Calculated properties

When MgZnO₂ (space group P6̄m2, hexagonal) is calculated with DFT-PBE, the volume is 11.6 Å³/atom.

When Pr₂Ti₂O₃Se₂ (space group I4/mmm, tetragonal) is calculated with DFT-r2SCAN, the volume is 17.4 Å³/atom.

We ran DFT-r2SCAN on SrRhGeH (space group P4/nmm, tetragonal) and found that its volume is 18.3 Å³/atom.

Experimentally, CaBi2 (Cmcm) has a volume of 30.82 Å³/atom (diffraction). We ran r²SCAN+rVV10 on CaBi₂ (space group Cmcm, orthorhombic) and found that its volume is 30.6 Å³/atom.

When CaMo2B6 (space group P6/mmm) is calculated with DFT-PBE, the volume is 9.4 Å³/atom.

Experimentally, unstrained ZnS (F-43m) has a volume of 19.09 Å³/atom (diffraction). When zinc-blende ZnS (+1% [111] uniaxial strain) is calculated with AM05, the volume is 19.3 Å³/atom.

In experiments on CuGaO2 (R-3m), the volume is 11.32 Å³/atom (diffraction). When delafossite copper gallium oxide is calculated with WC, the volume is 11.1 Å³/atom.

As measured, Ir (Fm-3m) at ambient pressure has a volume of 14.15 Å³/atom (diffraction). When fcc Ir (space group Fm-3m) (at 4 GPa) is calculated with DFT-PBE, the volume is 14.4 Å³/atom.

When half-Heusler LiZnAs (space group F-43m) is calculated with DFT (LDA), the volume is 16.3 Å³/atom.

When HgSnCl2 (space group P-3m1) is calculated with r²SCAN+rVV10, the volume is 42.4 Å³/atom.

As measured, IrSn (P63/mmc) has a volume of 19.05 Å³/atom (diffraction). We ran optB88-vdW on NiAs-type IrSn and found that its volume is 20.6 Å³/atom.

Experiment gives La2O3 (Ia-3) at ambient pressure a volume of 18.62 Å³/atom (diffraction). We ran PET-OMAD-S (machine-learned potential) on A-type lanthana (at p = 6 GPa) (remark: doubtful: it relaxed to a cell whose proportions differ from the given one's by over 8%) and found that its volume is 15.1 Å³/atom.

Experimentally, BaB2S4 (Cc) has a volume of 20.99 Å³/atom (diffraction). We ran DFT-r2SCAN on BaB₂S₄ (space group I422, tetragonal) and found that its volume is 21.6 Å³/atom.

We ran r²SCAN+rVV10 on Ca₄YO₄N (space group I4/mmm, tetragonal) and found that its volume is 13.9 Å³/atom.

In the lab, Hf (P63/mmc) shows a volume of 22.38 Å³/atom (diffraction). When hcp hafnium is calculated with DFT-PBEsol, the volume is 21.6 Å³/atom.

In the lab, CsCa(CO3)F (P-62m) shows a volume of 16.19 Å³/atom (293 K, diffraction). We ran DFT-r2SCAN on CsCa(CO₃)F (space group P6̄m2, hexagonal) and found that its volume is 16.1 Å³/atom.

In the lab, Si (Fd-3m) shows a volume of 20.02 Å³/atom (298 K, diffraction). When Si (silicon) (space group P4₂/mnm, tetragonal) is calculated with DFT-r2SCAN, the volume is 23.0 Å³/atom.

When (NH4)3Ga2(PO4)3 (space group C2/c) is calculated with DFT-r2SCAN, the volume is 9.1 Å³/atom.

When LiLaSn (space group P6₃mc, hexagonal) is calculated with DFT-r2SCAN, the volume is 27.1 Å³/atom.

We ran rev-vdW-DF2 on LiAu₂Br₄ (space group P4̄2m, tetragonal) and found that its volume is 30.0 Å³/atom.

When Li₂PdSi (space group F4̄3m, cubic) is calculated with DFT-PBE, the volume is 13.1 Å³/atom.

When In3GaTe2SeS (space group P3m1) (3 + 3 superlattice) is calculated with rev-vdW-DF2, the volume is 30.9 Å³/atom.

When Hf₃Ir₃GeSi₂ (space group P6̄2m, hexagonal) is calculated with DFT-r2SCAN, the volume is 15.9 Å³/atom.

We ran DFT-PBE on TiTcCo2 (space group Fm-3m) and found that its volume is 13.2 Å³/atom.